Calculated properties

formula  space group  case  theory  result  experimental value
KBaInBr4  Cc  -  G₀W₀@r2SCAN (with r2SCAN's spin-orbit coupling added)  computed smallest direct gap from G0W0 with spin-orbit coupling 5.10 eV; computed energy of the minimum direct gap above Eg in G₀W₀ with SO coupling 0.09 eV  -
TcBiPbO7  P-3  (0001) surface  r2SCAN+rVV10  surface ionization potential (semilocal DFT) 8.04 eV; surface electron affinity at the semilocal level 5.64 eV  -
NbTiHf2N4  I-4m2  -  r²SCAN  near-Fermi-level density of states (DOS, window half-width ≈ 0.2 eV) 0.414 states/eV per atom  -
CuFe2O4  R3m  -  r2SCAN+U  density ρ 5.37 g cm⁻³; E_hull (compound itself excluded from the hull) 68 meV/atom; total DOS at the Fermi energy 0.07 per eV per atom  CuFe2O4 (phase not stated): density = 5.42 g/cm³ (X-ray density)
MnO2  Fd-3m  -  B3LYP  formation energy -1.76 eV/atom  MnO2 (pyrolusite, P42/mnm): formation enthalpy = -520.9 kJ/mol (298 K)
ReW3GeAs5  Cm  (100) surface  RPBE  H adsorption energy (RPBE) -0.45 eV; S adsorption energy (RPBE) -1.20 eV; RPBE adsorption energy difference E_ads(H) − E_ads(S) 0.76 eV  -
Ga3Rb  I-4m2  -  HSE  computed VBM–CBM gap 0.57 eV  -
Nb4MnS8  P6_3/mmc  -  r²SCAN  V/N 18.8 Å³ per atom  volume = 18.39 Å³/atom (diffraction)